According to lab measurements, C2H2ON4 (P21/c, Z = 4, 153 K, diffraction) has a conventional cell volume of 361 Å³.
In the laboratory, Al2O3 (sapphire, R-3c, hexagonal axes, 30 atoms per cell, 298 K) shows a conventional cell volume of 255 Å³.
According to lab measurements, In (I4/mmm, 2 atoms per cell, diffraction) has a conventional cell volume of 51 Å³.
In the laboratory, Zr (ω (hexagonal), P6/mmm, 3 atoms per cell, metastable after pressure release) shows a conventional cell volume of 68 Å³.